Calculated properties

Q: What does r²SCAN give for Ba$_{7}$Ge$_{3}$N$_{2}$ [Cmmm]?
A: The solar energy absorption of an opaque layer is 60 %, the fraction of daylight transmitted by a 10-nm-thick film is 33 %, the energy width ΔE of the hyperbolic window is 0.00 eV and the mean ε2 over 800–2500 nm (interband only, no Drude term) is 8.7.

In experiments on unstrained ZnO (P63mc), the volume is 11.90 Å³/atom (298 K, diffraction).
Q: What does CHGNet 0.3.0 (machine-learned potential) give for B3 zinc oxide (-0.8% uniaxial strain parallel to [110])?
A: The average volume per atom is 12.4 A^3/atom.